Calculated properties

HSE06@PBE predicts that GaS (space group P-6m2, #187) has a theoretical band gap Eg of 2.24 eV. In the lab, GaS (β) shows a band gap of 2.5 eV (indirect). HSE06 gives Cs2SF6 (space group P-3m1) a theoretical band gap Eg of 4.95 eV. HSE06 predicts that Rb4Se14Zr3 (space group C2/c, #15) has a theoretical band gap Eg of 2.25 eV. r2SCAN+rVV10 gives HSeY (space group P-6m2, #187) a theoretical band gap Eg of 2.04 eV. HSE06 gives O2Zr (space group P42/nmc, #137) a theoretical band gap Eg of 5.68 eV. When it is measured, the band gap is 5.8 eV (tetragonal). PBE gives ordered K2Se0.5S0.5 (space group P4/mmm, #123) a theoretical band gap Eg of 2.17 eV. PBEsol+D3(BJ) gives ordered Zn0.25Hg0.75Te (space group P-43m, #215) a theoretical band gap Eg of 0.00 eV. PBE+D3(BJ) gives rhombohedral Sb (uniaxially strained by +0.5% along [1-100]) a theoretical band gap Eg of 0.00 eV. In experiments on unstrained Sb (amorphous), the band gap is 0.1 eV. GLLB-SC gives rock-salt NaCl (space group Fm-3m) (+0.8% uniaxial strain along [110]) a theoretical band gap Eg of 9.49 eV. Experiment gives unstrained NaCl (rock salt (B1), Fm-3m) a band gap of 8.44 eV. r2SCAN predicts that CuGaSr (space group P-6m2, #187) has a theoretical band gap Eg of 0.00 eV. GW (G₀W₀@PBEsol) predicts that wurtzite MgO (space group P63mc) has a theoretical band gap Eg of 5.69 eV. Experimentally, MgO (Fm-3m) has a band gap of 7.7 eV (direct, optical). r2SCAN gives Ca2F18Pb7 (space group P42/mnm, #136) a theoretical band gap Eg of 5.05 eV. HSE06 gives AlO3Y perovskite a theoretical band gap Eg of 7.36 eV. LDA predicts that AgNO3 (space group R3c) has a theoretical band gap Eg of 1.46 eV. LDA predicts that 15R-SZn ((0001) plane strained biaxially by -3%, remaining dimensions unchanged) has a theoretical band gap Eg of 1.92 eV. When unstrained SZn (zincblende, F-43m) is measured, the band gap is 3.7 eV (300 K). HSE06 gives O3SrTi (space group R-3c, #167) a theoretical band gap Eg of 3.40 eV. In experiments on O3SrTi (cubic perovskite, Pm-3m), the band gap is 3.2 eV. r2SCAN+rVV10 predicts that LaLuSe3 (space group Cmcm, #63) has a theoretical band gap Eg of 0.74 eV. r2SCAN+D4 gives AlCl8Nb (space group Cmcm, #63) a theoretical band gap Eg of 2.39 eV. HSE06 gives HMgN (space group P4/nmm, #129) a theoretical band gap Eg of 3.27 eV. HSE06 predicts that O4PbSr2 (space group Pbam, #55) has a theoretical band gap Eg of 2.62 eV. Measurements on it find a band gap of 1.75 eV (orthorhombic Pbam, powder, 300 K, UV-Vis diffuse reflectance). r2SCANh gives NaCl-type BaO a theoretical band gap Eg of 3.11 eV. Experimentally, it has a band gap of 4.2 eV (single crystal). HSE06 gives Br6Cs2GaSb (space group R-3, #148) a theoretical band gap Eg of 0.64 eV. r2SCAN+rVV10 predicts that FeMnSe2 (space group Pna21, #33) has a theoretical band gap Eg of 0.47 eV. r2SCAN+rVV10 predicts that ordered Hg0.75Cd0.25O (space group C2/m, #12) has a theoretical band gap Eg of 1.48 eV. HSE06+D3 gives MgN2Th (space group P3m1, #156) a theoretical band gap Eg of 3.18 eV. HSE06 gives K2Pd3S4 (space group Fmmm, #69) a theoretical band gap Eg of 1.94 eV. GW (G₀W₀@PBEsol) gives AlBN2 (space group P-4m2, #115) a theoretical band gap Eg of 4.54 eV. HSE06 gives BiHSr2 (space group P4/nmm, #129) a theoretical band gap Eg of 1.28 eV. HSE06 predicts that Li3Se4TiTl (space group P-43m, #215) has a theoretical band gap Eg of 3.11 eV. HSE06 gives Ca3O12W2Zn3 (space group Ia-3d, #230) a theoretical band gap Eg of 4.42 eV. r2SCAN predicts that Ba3Ge3Ra2 (space group I4cm, #108) has a theoretical band gap Eg of 0.00 eV. HSE06 gives Na2Pt (space group P63/mmc) a theoretical band gap Eg of 0.00 eV.